First-principles data

Compound & Space group & Case & Theory & Remark & Result & experimental value \\
\hline
SrYCuS$_3$ & P2$_1$/m, monoclinic & at 300 K & DFT-r2SCAN & - & median phonon MFP for thermal transport 27 nm; median group speed of heat-conducting phonon modes 2.5 km s⁻¹; thermal-conductivity-weighted median phonon lifetime 10 ps & - \\
Ta$_2$Nb$_7$ & C2/m, monoclinic & +2% biaxial strain in the (100) plane, other dimensions held & optB88-vdW & - & average DOS within approximately ±0.2 eV of the Fermi level 1.552 states/eV per atom & - \\
SrPd$_3$O$_4$(110) & Pm$\bar{3}$n, cubic & top layer half a plane of SrO$_2$, then Pd & DFT-r2SCAN & - & workfunction 3.73 eV & - \\
CuAl$_2$AsSe$_2$(001) & I$\bar{4}$m2, tetragonal & top layer half a plane of Cu, then Se, from the bulk band edges & DFT-HSE06 & - & CBM depth below vacuum 3.56 eV & - \\
HfZrPd & I4mm, tetragonal & - & DFT-r2SCAN & - & mean Bader basin volume V$_{Bader}$ of Hf 17.8 Å³; mean Bader basin volume V$_{Bader}$ of Zr 17.1 Å³; mean Bader basin volume V$_{Bader}$ of Pd 22.9 Å³ & - \\
Mn$_4$Co$_8$GaSi$_3$ & R$\bar{3}$m, rhombohedral & - & DFT-r2SCAN & - & shear modulus 123 GPa; elastic modulus 312 GPa; Poisson's ratio (μ) 0.27; calculated density 7.97 g/cc; bulk modulus 227 GPa; elastic anisotropy (universal index) 0.69 & - \\
C$_{13}$H$_{11}$NO$_3$S & P$\bar{1}$, triclinic & - & r2SCAN+rVV10 shifted to the HSE06 gap & - & photon energy at which the direct absorption coefficient reaches 1 μm⁻¹ 2.84 eV; computed absorption edge offset above E$_g$ 0.07 eV; photon energy at which the direct absorption coefficient reaches 10 μm⁻¹ 2.93 eV; direct-transition absorption coefficient α(589 nm) 0.00 per μm; ideal solar cell efficiency η (thickness L = 0.5 μm, direct absorption) 5.1 % & - \\
ZrSiS & P4/nmm, tetragonal & -3% biaxial strain in the (110) plane, other dimensions held & DFT-PBEsol & - & strain-induced change in total energy 37.72 meV/atom; average in-plane normal stress (+ tensile, − compressive) -13.05 GPa & - \\
CuP3O9 & P212121 & - & DFT-r2SCAN & - & conduction-band effective mass 14.00 m0 & - \\
LaFeCo$_2$ & R$\bar{3}$m, rhombohedral & - & DFT-r2SCAN & - & main component V$_{zz}$ of the EFG tensor at La -12.8 ×10²¹ V/m²; η of the EFG at La 0.00; La quadrupolar coupling constant C$_Q$ (absolute value) 63.6 MHz; frequency of the uppermost La NQR line 13.6 MHz; main component V$_{zz}$ of the EFG tensor at Fe 8.90 ×10²¹ V/m²; η of the EFG at Fe 0.00 & - \\
CaAl$_2$S$_4$ & I422, tetragonal & - & DFT-PBEsol & - & unit cell dimension a 7.114 angstrom; c lattice constant 5.859 angstrom; calculated density 2.490 g/cc; mean nearest-neighbour (NN) spacing 2.369 angstrom; shortest Ca–X distance (X in the first shell) 3.016 angstrom; maximum distance from Ca to its first-shell neighbors 3.016 angstrom & - \\
Zr$_5$Hg$_4$C$_2$N$_2$ & P$\bar{3}$m1, trigonal & - & DFT-r2SCAN & - & formation energy from the elements -0.99 eV atom⁻¹ & - \\
Li$_3$Mn$_2$Cr$_2$O$_8$ & P$\bar{1}$, triclinic & - & r2SCAN+U shifted to the HSE06 gap & - & computed absorption edge offset above E$_g$ 0.38 eV; photon energy at which the direct absorption coefficient reaches 10 μm⁻¹ 3.78 eV; direct-transition absorption coefficient α(589 nm) 0.00 per μm; ideal solar cell efficiency η (thickness L = 0.5 μm, direct absorption) 5.6 % & - \\
K4PdP2S8 & P-1 & electrons & HSE06 with spin–orbit coupling & - & max. power factor/τ (T = 300 K) 7.0 ×10¹⁰ W/(m K² s); max. power factor/τ (T = 600 K) 7.9 ×10¹⁰ W/(m K² s); max. power factor/τ (T = 900 K) 6.8 ×10¹⁰ W/(m K² s) & - \\
P$\bar{3}$m1 SrMg$_2$N$_2$(0001)/P6$_3$/mmc MoTe$_2$(0001) stack & - & - & r2SCAN+rVV10 with HSE06 band edges & - & VBO (SrMg$_2$N$_2$ relative to MoTe$_2$) 0.552 eV; CBO (SrMg$_2$N$_2$ relative to MoTe$_2$) 2.29 eV & - \\
Ca$_3$Ni$_3$Zn$_8$ & Immm, orthorhombic & - & DFT-r2SCAN & - & interband part of Im ε(ω) at a photon energy of 3 eV 9.0; interband part of Im ε(ω) at a photon energy of 5 eV 3.6 & - \\
I4$_1$/amd TiO$_2$(112)/P$\bar{4}$m2 Ga$_2$AsP(001) [zincblende (100)] stack & - & - & r2SCAN+rVV10 with HSE06 band edges & - & VBO (TiO$_2$ relative to Ga$_2$AsP) -3.05 eV; CBO (TiO$_2$ relative to Ga$_2$AsP) -1.22 eV & - \\
NiAs$_2$O$_6$ & P$\bar{3}$1m, trigonal & - & DFT-HSE06 & - & size of the largest magnetic moment inside any nickel atomic sphere 1.76 μB & ordered moment 2.11 μB (for Ni, neutron powder diffraction) \\
α-CsSO2F & Pnma & - & DFT-r2SCAN & - & electron effective mass m$_n$* (density of states) 8.5 m0; conduction band effective density of states N$_c$ at 300 K 6.2e+20 per cm³; energy separation to the next conduction band 0.00 eV; effective mass (holes) 8.3 m0; valence-band density-of-states effective mass 8.0 m0; effective DOS N$_v$ (T = 300 K) 5.6e+20 per cm³ & - \\
HfZr$_2$NiCu$_2$In$_3$ & Amm2, orthorhombic & - & DFT-r2SCAN & - & Bader partial charge averaged over Hf sites 1.48 e; Bader partial charge averaged over Zr sites 1.47 e; Bader partial charge averaged over Ni sites -0.98 e; Bader partial charge averaged over Cu sites -1.23 e; Bader partial charge averaged over In sites -0.32 e & - \\
Cu$_3$BSe$_4$ & I$\bar{4}$2m, tetragonal & - & DFT-r2SCAN & - & atomic volume 18.5 A^3/atom & - \\
Y4C3 & I-43d & - & DFT-r2SCAN & - & lowest optical phonon frequency at Γ (imaginary shown as negative) 73.17 cm⁻¹ & - \\
Sn$_4$AsSbBr$_2$ & P2/m, monoclinic & - & DFT-r2SCAN & - & atomic volume 30.4 A^3/atom & - \\
LiMn$_2$O$_2$(SO$_4$)$_2$ & P1, triclinic & - & r2SCAN+U & - & formation energy from the elements -1.73 eV atom⁻¹ & - \\
KMgNiIO$_6$ & P312, trigonal & - & DFT-r2SCAN & - & magnitude of m$_s$(Ni) with SOC 1.64 μB; net μ$_{spin}$ (SOC) 2.00 μB per formula unit & - \\
Y$_3$B$_2$ & P$\bar{6}$m2, hexagonal & - & DFT-r2SCAN & the magnetic order is undecided & magnetization M 0.14 μB/atom & - \\
La$_4$N$_2$Te$_2$Se & C2/m, monoclinic & at 300 K & r2SCAN+rVV10 & - & frequency at 50% cumulative lattice thermal conductivity for 100 nm grains 62 cm⁻¹; frequency at 90% cumulative lattice thermal conductivity for 100 nm grains 332 cm⁻¹ & - \\
fergusonite LaNbO$_4$ & C2/c, monoclinic & - & DFT-r2SCAN & - & static dielectric constant κ 23.7 & static permittivity 19.3 (microwave dielectric ceramic) \\
amorphous Fe72B22Ge6 & - & - & DFT-r2SCAN & a learned potential made the glass & mass density (ρ) 7.353 g/cc; mean coordination number 12.015; average distance between bonded atoms 2.468 angstrom; per-atom formation energy 0.015 eV atom⁻¹ & - \\
NaGeTeO$_5$ & C2/c, monoclinic & - & DFT-r2SCAN & - & main component V$_{zz}$ of the EFG tensor at Na 1.47 ×10²¹ V/m²; η of the EFG at Na 0.25; Na quadrupolar coupling constant C$_Q$ (absolute value) 3.70 MHz; frequency of the uppermost Na NQR line 1.87 MHz; main component V$_{zz}$ of the EFG tensor at Ge 2.10 ×10²¹ V/m²; η of the EFG at Ge 0.89 & - \\
Ag2HgSnS4 & I-42m & holes & HSE06 with spin–orbit coupling & - & max. power factor/τ (T = 300 K) 14 ×10¹⁰ W/(m K² s); max. power factor/τ (T = 600 K) 43 ×10¹⁰ W/(m K² s); max. power factor/τ (T = 900 K) 69 ×10¹⁰ W/(m K² s) & - \\
Cs$_2$ThO$_3$ & C2/m, monoclinic & - & DFT-r2SCAN & - & conduction-band effective mass 0.77 m0 & - \\